Simulation summary

Within r2SCAN meta-GGA, Au<sub>3</sub>Zn<sub>13</sub> intermetallic in #38 is found to have a volume of 14.8 A^3/atom.
titanium cobalt arsenide (Ti<sub>3</sub>Co<sub>4</sub>As<sub>4</sub>) in #6 was studied in r2SCAN meta-GGA (remark: metallic, and in good metals electrons carry most of the heat), where its bulk-to-shear modulus ratio equals 2.10, its longitudinal sound velocity equals 5.81 km/s, its shear-wave speed c<sub>s</sub> equals 3.14 km/s, its mean sound speed equals 3.50 km/s, its T<sub>D</sub> equals 429 K and its κ<sub>ph</sub>,min equals 1.1 W m⁻¹ K⁻¹.
InSbS<sub>3</sub> in #12 was studied in DFT-LDA, where its lowest zone-center optical phonon frequency (negative if imaginary) equals 23.26 cm-1.
Within anisotropic Eliashberg theory in r²SCAN, ordered ScSe<sub>0.5</sub>S<sub>0.5</sub> in #166 (spin-orbit: if heavy) is found to have an anisotropic Eliashberg Tc with the r2SCAN functional (incl. SOC correction, if any) of 1.4 K.
alpha-silver gallium oxide in #166 was studied in HSE06 hybrid DFT, where its calculated band gap E<sub>g</sub> equals 2.02 eV. Measurements on it find an optical gap of 2.4 eV (powder, optical onset).
Within HSE06 hybrid DFT, RbCdI<sub>3</sub>·H<sub>2</sub>O in #9 is found to have a calculated band gap E<sub>g</sub> of 3.63 eV.
Sr<sub>3</sub>NiPd<sub>8</sub> intermetallic in #160 was studied in DFT (PBEsol), where its ΔE<sub>f</sub> equals -0.45 eV per atom.
Ni3Sb2Te2 in C2/m was studied in r2SCAN meta-GGA, where its Ni-3d N(E<sub>F</sub>) per eV per Ni atom equals 0.58, its Sb-5s N(E<sub>F</sub>) per eV per Sb atom equals 0.094, its Sb-5p N(E<sub>F</sub>) per eV per Sb atom equals 0.39, its Te-5s N(E<sub>F</sub>) per eV per Te atom equals 0.045 and its Te-5p N(E<sub>F</sub>) per eV per Te atom equals 0.45.
Holes in Rb2Pb(SeO4)2 in R-3m was studied in HSE06 + SOC, where its thermopower S with 1e+18 carriers/cm³ at 300 K equals 717 uV/K, its thermopower S with 1e+19 carriers/cm³ at 300 K equals 519 uV/K, its thermopower S with 1e+20 carriers/cm³ at 300 K equals 321 uV/K and its thermopower S with 1e+21 carriers/cm³ at 300 K equals 128 uV/K.
tetragonal yttrium dicarbide was studied in r2SCAN meta-GGA, where its Drude plasma frequency in the a direction equals 6.4 eV and its plasma energy along the c axis equals 8.0 eV.
Within r2SCAN meta-GGA, rutile tungsten dioxide in #136 is found to have a DOS within ~0.2 eV of E<sub>F</sub> of 0.240 states/eV per atom.
sodium dysprosium bismuth sulfide (Na<sub>3</sub>DyBi<sub>2</sub>S<sub>6</sub>) in #12 was studied in HSE06 hybrid DFT (remark: 4f levels left out), where its calculated minimum direct band gap equals 2.96 eV.
Within r²SCAN shifted to the HSE06 gap, orthorhombic Pr2S5U in Pnma is found to have a refractive index along the a axis at 589 nm of 2.87, a refractive index for 589 nm light polarised parallel to the b-axis of 3.01 and a n (E ∥ c, λ = 589 nm) of 2.97.
Within mBJ, InGeS<sub>3</sub> in #12 (at 0.5 GPa) is found to have an electron effective mass m* of 0.37 m0.
Ag<sub>2</sub>MnSeO<sub>6</sub> in #146 (spins up-up-down) was studied in r2SCAN meta-GGA, where its net magnetic moment μ equals 0.10 Bohr magnetons per atom.
Ti<sub>2</sub>Ru<sub>3</sub>Al intermetallic in #123 was studied in r2SCAN meta-GGA, where its ρλ along the worst axis equals 13.6 ×10⁻¹⁶ Ω m².
Ni<sub>3</sub>Sn<sub>4</sub> intermetallic in #166 was studied in r2SCAN meta-GGA, where its interband contribution to ε<sub>2</sub> at 0.5 eV equals 48, its interband contribution to ε<sub>2</sub> at 0.75 eV equals 26, its interband contribution to ε<sub>2</sub> at 1 eV equals 25, its interband contribution to ε<sub>2</sub> at 1.25 eV equals 17, its interband contribution to ε<sub>2</sub> at 1.5 eV equals 19 and its interband contribution to ε<sub>2</sub> at 2 eV equals 22.
Within r²SCAN+rVV10, Cs3RbAu2Bi2 in Pm is found to have a ΔE<sub>f</sub> of -0.52 eV per atom.
Pb2(VO)3(SeO3)5 in Pnma was studied in r²SCAN+U (remark: in its own antiferromagnetic order), where its net magnetic moment μ equals 0.00 Bohr magnetons per atom.
Within optB88-vdW, δ-Al<sub>3</sub>Ni<sub>2</sub> (-3% uniaxial strain along [11-20], other dimensions held) is found to have a DOS within ~0.2 eV of E<sub>F</sub> of 0.255 states/eV per atom.
Within r2SCAN meta-GGA, silver bismuth selenide (Ag<sub>5</sub>BiSe<sub>6</sub>) in #12 is found to have a V<sub>zz</sub> at the Bi nucleus of -10.4 ×10²¹ V/m², an electric field gradient asymmetry η at the bismuth nucleus of 0.19, a Bi NQCC (absolute value) of 106 MHz and a highest Bi NQR frequency of 17.7 MHz.
57R-SiC in R3m was studied in r2SCAN meta-GGA, where its powder d<sub>eff</sub> equals 6.08 pm/V, its max. d<sub>SHG</sub> (all polarizations parallel) equals 10.6 pm/V and its Miller δ equals 0.035 pm/V.
Within DFT (PBEsol), MnCu intermetallic in #47 (1 + 1 superlattice) is found to have a mean interatomic distance between copper and its 11 nearest neighbouring atoms of 2.527 Å.
Sr<sub>2</sub>CuAu<sub>2</sub> intermetallic in #71 was studied in r2SCAN meta-GGA, where its V<sub>zz</sub> at the Sr nucleus equals -2.66 ×10²¹ V/m², its electric field gradient asymmetry η at the strontium nucleus equals 0.57, its Sr NQCC (absolute value) equals 19.6 MHz, its highest Sr NQR frequency equals 3.18 MHz, its V<sub>zz</sub> at the Cu nucleus equals 4.75 ×10²¹ V/m² and its electric field gradient asymmetry η at the copper nucleus equals 0.13.
Within r2SCAN meta-GGA, CrNi<sub>9</sub>Zn<sub>2</sub> intermetallic in #123 is found to have an average QTAIM charge of Cr of 0.87 e, an average QTAIM charge of Ni of -0.17 e and an average QTAIM charge of Zn of 0.31 e.
Ba2SrW2O9 in R-3m (+2.25% shear strain between [1-100] and [0001]) was studied in r2SCAN meta-GGA, where its average nearest-neighbor distance equals 2.072 Å, its smallest first-neighbour distance of barium equals 2.772 Å and its longest Ba–neighbour distance in the first coordination sphere equals 3.053 Å.
YAg<sub>6</sub>Al<sub>6</sub> intermetallic in #71 was studied in r2SCAN meta-GGA, where its shear modulus equals 46.4 GPa, its Young modulus equals 120 GPa, its Poisson's ratio (μ) equals 0.30, its mass density equals 6.62 g cm⁻³, its modulus of hydrostatic compression equals 98.9 GPa and its elastic anisotropy (universal index) equals 0.27.
Within DFT (PBEsol), Ga2AlPSe3 in Cm is found to have a volume of 23.0 A^3/atom.
BaSnGeO<sub>5</sub> in #15 was studied in r2SCAN meta-GGA, where its mass density equals 5.87 g cm⁻³.
Within rev-vdW-DF2, a 2D sheet of ZrSnSSe<sub>3</sub> in #6 (2 layers) (remark: doubtful: differences from other cells or methods may come from unequal k-meshes, smearings or other settings) is found to have a cleavage energy of 0.33 J/m2.
indium gallium aluminum phosphide (InGa<sub>2</sub>Al<sub>3</sub>P<sub>6</sub>) in #25 was studied in DFT (PBEsol) (remark: doubtful), where its ε(0) equals 11.8.
lithium nitride (LiN) in #71 was studied in r2SCAN meta-GGA, where its stiffness matrix element C<sub>44</sub> equals 57.1 GPa, its stiffness matrix element C<sub>55</sub> equals 35.4 GPa and its stiffness matrix element C<sub>66</sub> equals 26.6 GPa.